Simulation summary

## U<sub>2</sub>Ru<sub>3</sub>Be in No. 166
r2SCAN meta-GGA results
energy above hull: 16 meV/atom
cohesive energy: 5.95 eV/atom
states at Fermi level: 0.99 per eV per atom
unenhanced Sommerfeld coefficient: 13.98 mJ/(mol K²)
density: 13.8 g/cm³
formation energy with spin-orbit coupling: -0.387 eV/atom

## MnAu<sub>7</sub> in No. 225
r2SCAN meta-GGA results
energy above hull: 43 meV/atom
cohesive energy: 3.48 eV/atom
states at Fermi level: 0.36 per eV per atom
unenhanced Sommerfeld coefficient: 6.88 mJ/(mol K²)
density: 17.13 g/cm³
formation energy with spin-orbit coupling: -0.087 eV/atom

## Ba<sub>2</sub>Au<sub>3</sub>In<sub>4</sub>Ge in No. 115
r2SCAN meta-GGA results
energy above hull: 29 meV/atom
cohesive energy: 3.38 eV/atom
states at Fermi level: 0.54 per eV per atom
unenhanced Sommerfeld coefficient: 12.8 mJ/(mol K²)
density: 8.79 g/cm³
formation energy with spin-orbit coupling: -0.610 eV/atom

## TiRhIr in No. 194
r2SCAN meta-GGA results
energy above hull: 48 meV/atom
cohesive energy: 6.53 eV/atom
states at Fermi level: 0.49 per eV per atom
unenhanced Sommerfeld coefficient: 3.45 mJ/(mol K²)
density: 13.26 g/cm³
formation energy with spin-orbit coupling: -0.776 eV/atom

## La<sub>10</sub>RuAl<sub>3</sub> in No. 194
r2SCAN meta-GGA results
energy above hull: 62 meV/atom
cohesive energy: 4.26 eV/atom
states at Fermi level: 0.94 per eV per atom
unenhanced Sommerfeld coefficient: 31.2 mJ/(mol K²)
density: 5.89 g/cm³

## CuTi<sub>4</sub>Se<sub>8</sub> in No. 216
r2SCAN meta-GGA results
energy above hull: 5 meV/atom
cohesive energy: 4.49 eV/atom
states at Fermi level: 0.51 per eV per atom
unenhanced Sommerfeld coefficient: 15.7 mJ/(mol K²)
density: 5.21 g/cm³

## Zr6AuTe2 in P-62m
r2SCAN meta-GGA results
energy above hull: 0.0 meV/atom
cohesive energy: 5.33 eV/atom
states at Fermi level: 0.49 per eV per atom
unenhanced Sommerfeld coefficient: 10.35 mJ/(mol K²)
density: 8.29 g/cm³
formation energy with spin-orbit coupling: -0.668 eV/atom

## Fe7Si in I4/mmm
r2SCAN meta-GGA results
energy above hull: 4 meV/atom
cohesive energy: 4.79 eV/atom
states at Fermi level: 0.53 per eV per atom
unenhanced Sommerfeld coefficient: 10.08 mJ/(mol K²)
density: 7.55 g/cm³
measured: Fe7Si (phase not stated): density = 7.49 g/cm³ (initial density of shock-wave samples)

## Dy<sub>3</sub>Ir<sub>4</sub>Ge<sub>13</sub> in No. 223
r2SCAN meta-GGA results
remark: 4f levels left out
energy above hull: 59 meV/atom
states at Fermi level: 0.34 per eV per atom
unenhanced Sommerfeld coefficient: 16.0 mJ/(mol K²)
density: 10.11 g/cm³
formation energy with spin-orbit coupling: -0.508 eV/atom

## Pt<sub>5</sub>Cu<sub>4</sub>Zn in No. 123
r2SCAN meta-GGA results
energy above hull: 22 meV/atom
cohesive energy: 4.80 eV/atom
states at Fermi level: 0.55 per eV per atom
unenhanced Sommerfeld coefficient: 12.9 mJ/(mol K²)
density: 15.81 g/cm³
formation energy with spin-orbit coupling: -0.237 eV/atom

## LiTi<sub>3</sub>Se<sub>6</sub> in No. 164
r2SCAN+rVV10 results
energy above hull: 14 meV/atom
cohesive energy: 4.61 eV/atom
states at Fermi level: 0.44 per eV per atom
unenhanced Sommerfeld coefficient: 10.5 mJ/(mol K²)
density: 5.04 g/cm³

## MgPd<sub>2</sub>Sn in No. 123
r2SCAN meta-GGA results
energy above hull: 32 meV/atom
cohesive energy: 3.93 eV/atom
states at Fermi level: 0.32 per eV per atom
unenhanced Sommerfeld coefficient: 3.00 mJ/(mol K²)
density: 8.80 g/cm³
formation energy with spin-orbit coupling: -0.628 eV/atom

## La<sub>2</sub>Co<sub>2</sub>Ga<sub>2</sub>C in No. 12
r2SCAN meta-GGA results
energy above hull: 14 meV/atom
cohesive energy: 4.82 eV/atom
states at Fermi level: 0.46 per eV per atom
unenhanced Sommerfeld coefficient: 7.56 mJ/(mol K²)
density: 6.92 g/cm³

## Y2AgZn3Al4 in P-4m2
r2SCAN meta-GGA results
energy above hull: 35 meV/atom
cohesive energy: 3.40 eV/atom
states at Fermi level: 0.33 per eV per atom
unenhanced Sommerfeld coefficient: 7.7 mJ/(mol K²)
density: 5.26 g/cm³

## VNi<sub>6</sub>In in No. 123
r2SCAN meta-GGA results
energy above hull: 5 meV/atom
cohesive energy: 4.54 eV/atom
states at Fermi level: 0.17 per eV per atom
unenhanced Sommerfeld coefficient: 3.20 mJ/(mol K²)
density: 9.20 g/cm³

## TaFe<sub>2</sub>B<sub>4</sub> in No. 71
r2SCAN meta-GGA results
energy above hull: 34 meV/atom
cohesive energy: 6.45 eV/atom
states at Fermi level: 0.31 per eV per atom
unenhanced Sommerfeld coefficient: 5.04 mJ/(mol K²)
density: 9.23 g/cm³
formation energy with spin-orbit coupling: -0.442 eV/atom

## PtAu<sub>2</sub> in No. 12
r2SCAN meta-GGA results
energy above hull: 26 meV/atom
cohesive energy: 4.15 eV/atom
states at Fermi level: 0.47 per eV per atom
unenhanced Sommerfeld coefficient: 3.30 mJ/(mol K²)
density: 19.48 g/cm³
formation energy with spin-orbit coupling: 0.019 eV/atom

## Y<sub>5</sub>Rh<sub>2</sub>O<sub>12</sub> in No. 12
r2SCAN meta-GGA results
energy above hull: 0.0 meV/atom
cohesive energy: 6.32 eV/atom
states at Fermi level: 0.25 per eV per atom
unenhanced Sommerfeld coefficient: 11.4 mJ/(mol K²)
density: 5.63 g/cm³

## Hg<sub>2</sub>Os<sub>2</sub>O<sub>7</sub> in No. 227
r2SCAN meta-GGA results
energy above hull: 0.0 meV/atom
cohesive energy: 4.27 eV/atom
states at Fermi level: 0.11 per eV per atom
unenhanced Sommerfeld coefficient: 3.0 mJ/(mol K²)
density: 10.91 g/cm³
formation energy with spin-orbit coupling: -0.897 eV/atom
measured: Sommerfeld coefficient = 13.3 mJ/(mol K²) (where poorer crystals gave 20, below 7 K, from the heat capacity)

## AgGa<sub>6</sub>Al<sub>5</sub> in No. 12
r2SCAN meta-GGA results
energy above hull: 117 meV/atom
cohesive energy: 3.05 eV/atom
states at Fermi level: 0.32 per eV per atom
unenhanced Sommerfeld coefficient: 9.0 mJ/(mol K²)
density: 5.27 g/cm³

## LaZr4N6 in Cmcm
r2SCAN meta-GGA results
energy above hull: 0.0 meV/atom
cohesive energy: 6.91 eV/atom
states at Fermi level: 0.11 per eV per atom
unenhanced Sommerfeld coefficient: 2.9 mJ/(mol K²)
density: 6.69 g/cm³

## ZnSbN in No. 8
r2SCAN+rVV10 results
energy above hull: 110 meV/atom
cohesive energy: 3.04 eV/atom
states at Fermi level: 0.17 per eV per atom
unenhanced Sommerfeld coefficient: 1.17 mJ/(mol K²)
density: 4.77 g/cm³
formation energy with spin-orbit coupling: 0.052 eV/atom

## Ni<sub>3</sub>ZnSi<sub>2</sub> in No. 191
r2SCAN meta-GGA results
energy above hull: 31 meV/atom
cohesive energy: 4.54 eV/atom
states at Fermi level: 0.48 per eV per atom
unenhanced Sommerfeld coefficient: 6.78 mJ/(mol K²)
density: 6.41 g/cm³

## YCo2Al3 in Imma
r2SCAN meta-GGA results
energy above hull: 78 meV/atom
cohesive energy: 4.50 eV/atom
states at Fermi level: 0.51 per eV per atom
unenhanced Sommerfeld coefficient: 7.14 mJ/(mol K²)
density: 5.02 g/cm³

## Ca6MgGa in I4/mmm
r2SCAN meta-GGA results
energy above hull: 51 meV/atom
cohesive energy: 2.27 eV/atom
states at Fermi level: 0.73 per eV per atom
unenhanced Sommerfeld coefficient: 13.76 mJ/(mol K²)
density: 1.99 g/cm³

## bismuth manganite (BiMnO<sub>3</sub>) in No. 62
r2SCAN meta-GGA results
energy above hull: 46 meV/atom
cohesive energy: 4.47 eV/atom
states at Fermi level: 0.14 per eV per atom
unenhanced Sommerfeld coefficient: 1.65 mJ/(mol K²)
density: 8.73 g/cm³
formation energy with spin-orbit coupling: -1.564 eV/atom
measured: BiMnO3 (perovskite): density = 8.43 g/cm³ (from unit-cell volume)

## Na<sub>2</sub>CeInTe<sub>4</sub> in No. 10
r2SCAN+rVV10 results
energy above hull: 50 meV/atom
cohesive energy: 3.51 eV/atom
states at Fermi level: 0.42 per eV per atom
unenhanced Sommerfeld coefficient: 8.00 mJ/(mol K²)
density: 5.32 g/cm³
formation energy with spin-orbit coupling: -1.078 eV/atom

## ScHf<sub>2</sub>Mn<sub>9</sub> in No. 1
r2SCAN meta-GGA results
energy above hull: 56 meV/atom
cohesive energy: 3.90 eV/atom
states at Fermi level: 0.70 per eV per atom
unenhanced Sommerfeld coefficient: 19.8 mJ/(mol K²)
density: 7.71 g/cm³
formation energy with spin-orbit coupling: -0.080 eV/atom

## BaIr<sub>2</sub>Ge<sub>2</sub> in No. 70
r2SCAN meta-GGA results
energy above hull: 44 meV/atom
cohesive energy: 5.47 eV/atom
states at Fermi level: 0.41 per eV per atom
unenhanced Sommerfeld coefficient: 4.80 mJ/(mol K²)
density: 10.21 g/cm³
formation energy with spin-orbit coupling: -0.640 eV/atom

## Hf<sub>2</sub>CrB<sub>6</sub> in No. 191
r2SCAN meta-GGA results
energy above hull: 57 meV/atom
cohesive energy: 6.70 eV/atom
states at Fermi level: 0.13 per eV per atom
unenhanced Sommerfeld coefficient: 2.79 mJ/(mol K²)
density: 9.37 g/cm³
formation energy with spin-orbit coupling: -0.773 eV/atom

## Sc<sub>3</sub>P<sub>2</sub>Te in No. 194
r2SCAN meta-GGA results
energy above hull: 0.0 meV/atom
cohesive energy: 5.18 eV/atom
states at Fermi level: 0.27 per eV per atom
unenhanced Sommerfeld coefficient: 3.84 mJ/(mol K²)
density: 4.33 g/cm³
formation energy with spin-orbit coupling: -1.654 eV/atom

## CaRhPtGa<sub>2</sub> in No. 129
r2SCAN meta-GGA results
energy above hull: 0.0 meV/atom
cohesive energy: 4.67 eV/atom
states at Fermi level: 0.37 per eV per atom
unenhanced Sommerfeld coefficient: 4.35 mJ/(mol K²)
density: 8.60 g/cm³
formation energy with spin-orbit coupling: -0.876 eV/atom